Simulation summary

HSE gives an Y dopant on a Ca site (Y<sub>Ca</sub>) in Ca<sub>2</sub>Ge (Fm-3m) a trap level E<sub>t</sub> − E<sub>v</sub> (1+/0) of 1.01 eV and a trap depth E<sub>c</sub> − E<sub>t</sub> (1+/0) of 0.02 eV.
r2SCAN+rVV10 predicts that Cs<sub>3</sub>MgCd<sub>2</sub>Cl<sub>9</sub> (P-3m1) has an EFG V<sub>zz</sub> (Mg) of 0.039 ×10²¹ V/m², a η<sub>Q</sub>(Mg) of 0.00, a magnitude of the Mg quadrupole coupling constant of 0.189 MHz, a highest-frequency Mg NQR line of 0.057 MHz, an EFG V<sub>zz</sub> (Cd) of -0.131 ×10²¹ V/m² and a η<sub>Q</sub>(Cd) of 0.00.
r2SCAN with HSE06 band edges predicts that La on Ca's site in Ca2LaNbO6 (Pc) (site 2a at 0 0.19 0) (remark: further charges may be stable) has a no. of unpaired e⁻ (charge +1) of 0.00 and a no. of unpaired e⁻ (charge 0) of 1.
r2SCAN+rVV10 with HSE06 band edges gives a film of Rh<sub>2</sub>S<sub>3</sub>(100) [Pbcn] on ZnCr<sub>2</sub>O<sub>4</sub>(100) [Fd-3m] a valence band offset E<sub>v</sub>(film) − E<sub>v</sub>(substrate) of 1.17 eV and a conduction band offset E<sub>c</sub>(film) − E<sub>c</sub>(substrate) of -1.94 eV.
r²SCAN gives Mn2WSi (Fm-3m) a bulk modulus of 300 GPa.
HSE gives BaGaGeH (P3m1) an electronic contribution to the dielectric constant of 14.3, a refractive index n of 3.78, a birefringence magnitude of 0.809, a sub-bandgap reflectance of 0.338 and an electronic polarisability of 16.6 Å³ per formula unit.
r²SCAN predicts that Bi<sub>2</sub>PdO<sub>4</sub> (I4cm) has a reflectance at 450 nm of 21 %, a reflectance at 550 nm of 23 %, a reflectance at 633 nm of 22 % and a reflectance at 650 nm of 22 %.
r²SCAN predicts that the (100) surface of Sr4Ti3IrO12 (P4/m) (ending in 2 O over Sr2TiIrO2, from the bulk band edges) has an E<sub>vac</sub> − E<sub>CBM</sub> of 4.93 eV.
r2SCAN+rVV10 predicts that YbAtF (P4/nmm) (remark: One compound that might be among its lowest competing phases, Yb6At13 (structure by analogy, space group P-1, with 38 atoms in its primitive cell), went uncalculated, so the energy above the hull may be too low) has an energy above the convex hull of 0.0 meV atom⁻¹.
r2SCAN+U predicts that Li<sub>4</sub>FeO<sub>4</sub> (P-1) has a m*<sub>h</sub> (4° off [011]) of 1.9 m_0, a hole effective mass at 6° from the normal to the bc plane of 8.1 m_0 and a m*<sub>h</sub> (26° off [01−1]) of 16 m_0.
r2SCAN+rVV10 with HSE06 band edges gives Ta on the Te site (Ta<sub>Te</sub>) in Ta<sub>6</sub>O<sub>13</sub>(TeO<sub>3</sub>)<sub>2</sub> (P6<sub>3</sub>/m) (remark: further charges may be stable) a zero-phonon transition energy for hole capture by the q = 0 defect of 4.10 eV, a Franck–Condon shift for hole capture at charge 0 of 0.66 eV, an avg. phonon energy (h⁺ capture at q = 0) of 88 meV, a classical hole capture barrier from the configuration coordinate diagram (initial charge 0) of 4.45 eV, a peak photon energy emitted if hole capture by the 0 charge state is radiative of 3.43 eV and an emission linewidth at 300 K for hole capture by the 0 charge state of 0.59 eV.
r²SCAN gives CsBaAs (P-62m) a mean atomic volume of 40.0 A^3/atom.
r2SCAN+U+rVV10 gives CoAl<sub>2</sub>Br<sub>8</sub> (C2/m) an electron effective mass for density of states calculations of 21 m_0, a N<sub>c</sub> at 300 K of 2.4e+21 cm^-3, an energy difference from the first conduction band to the next with the same spin of 0.30 eV, a hole effective mass m<sub>h</sub>* of 5.9 m_0, a valence band DOS mass of 8.3 m_0 and an effective density of states in the valence band at 300 K of 6e+20 cm^-3.
r2SCAN+rVV10 predicts that C20H12Cl4N2 (P21/c) has an energy separation ΔE to the next valence band of 0.00 eV.
r2SCAN+rVV10 gives Co2BPSe6 (P1) a calculated E<sub>g</sub> of 0.00 eV.
r2SCAN with spin–orbit coupling predicts that conduction electrons in BiMg<sub>2</sub>ScO<sub>6</sub> (R3) has a S (300 K, doping 1e+18 cm⁻³) of -427 uV/K, a S (300 K, doping 1e+19 cm⁻³) of -235 uV/K, a S (300 K, doping 1e+20 cm⁻³) of -83 uV/K and a S (300 K, doping 1e+21 cm⁻³) of -40 uV/K.
r2SCAN+rVV10 predicts that Sn<sub>5</sub>Se<sub>4</sub> (P2<sub>1</sub>/c) has a Sn–Se nearest-neighbor distance of 2.65 angstrom.
r²SCAN gives NbO (Pm-3m) (at 600 K) a heat-carrier mean free path (median) of 20 nm, a median heat-carrier speed of 3.2 km s⁻¹ and a median lifetime of heat-carrying phonons of 6.9 ps.
In the lab, unstrained TiB2 (P6/mmm) shows a volume of 8.59 Å³/atom (diffraction). HSE predicts that AlB2-type TiB<sub>2</sub> (+3.6% [11-20] uniaxial strain) has a mean atomic volume of 8.6 A^3/atom.
r2SCAN+rVV10 gives Rb<sub>6</sub>H<sub>5</sub>Cl (C2/m) an average on-site harmonic force constant for rubidium of 27 N/m, an average on-site harmonic force constant for hydrogen of 19 N/m and an average on-site harmonic force constant for chlorine of 41 N/m.
r2SCAN+rVV10 predicts that Sr<sub>2</sub>RhPd<sub>3</sub>Bi<sub>4</sub> (P-4m2) has a number of electrons in occupied 4d states per Rh atom of 8.6, an E<sub>F</sub>-referenced center of mass of the occupied Rh 4d partial DOS of -2.01 eV, a number of electrons in occupied 4d states per Pd atom of 9.4, an E<sub>F</sub>-referenced center of mass of the occupied Pd 4d partial DOS of -3.15 eV, a number of electrons in occupied 6s states per Bi atom of 1.8 and an E<sub>F</sub>-referenced center of mass of the occupied Bi 6s partial DOS of -11.34 eV.
HSE predicts that Co<sub>2</sub>PdPt (Cmmm) has a calculated E<sub>g</sub> of 0.00 eV.
r²SCAN predicts that Cs<sub>9</sub>Tl<sub>4</sub>O<sub>3</sub> (I23) has a net spin magnetic moment including spin–orbit interaction of 0.00 μB per formula unit.
r2SCAN's bands fitted to HSE06's (with spin-orbit coupling) predicts that KAlSn<sub>5</sub> (P1) (temperature: 900, bands: hse06, carriers: holes, doping: 19) has an energy gap E<sub>g</sub> of the band structure used, at the HSE06+SOC level of 0.76 eV.
r2SCAN+DMFT at 600 K with no U on the anions, paramagnetic, at long wavelengths gives Ti2VO6 (Pmn21) (double counting: following, bands: r2scan, kelvin: 600, wavelength: 633) a static electronic refractive index (DFT+DMFT) of 2.78.
r2SCAN+U gives RbMoF4 (P21/c) an EFG V<sub>zz</sub> (Rb) of 5.49 ×10²¹ V/m², a η<sub>Q</sub>(Rb) of 0.96, a magnitude of the Rb quadrupole coupling constant of 17.7 MHz, a highest-frequency Rb NQR line of 10.1 MHz, an EFG V<sub>zz</sub> (Mo) of -10.7 ×10²¹ V/m² and a η<sub>Q</sub>(Mo) of 0.34.
HSE predicts that a missing O atom (v<sub>O</sub>) in CaTiTeO<sub>6</sub> (P312) (remark: further charges may be stable) has a trap level E<sub>t</sub> − E<sub>v</sub> (2+/0) of 2.26 eV and a trap depth E<sub>c</sub> − E<sub>t</sub> (2+/0) of 2.03 eV.
r²SCAN gives BaZnO<sub>2</sub> (Pnma) a conduction-band effective mass of 0.45 m_0.
HSE predicts that a Zr dopant on a Ga site (Zr<sub>Ga</sub>) in wolframite-type GaTaO<sub>4</sub> (1 in every 4 substituted) (remark: doubtful: it includes the strain energy of another functional's geometry) has a ΔE<sub>sub</sub> of -2.58 eV.
r²SCAN predicts that Pm<sub>2</sub>O<sub>3</sub> (Ia-3) (remark: 4f moments left out) has a total magnetic moment per atom of 0.00 μB per atom.
r2SCAN with HSE06 band edges gives Si vacancy in chalcopyrite MgSiAs2 (I-42d) (in the growth that favours it most) (remark: further charges may be stable) a formation energy E<sub>f</sub> of the defect with charge -4 for a Fermi level at the top of the valence band of 8.92 eV.
r²SCAN predicts that Sc<sub>2</sub>Nb (C2/m) has a 46 component of the elastic stiffness tensor in Voigt notation of -0.5 GPa.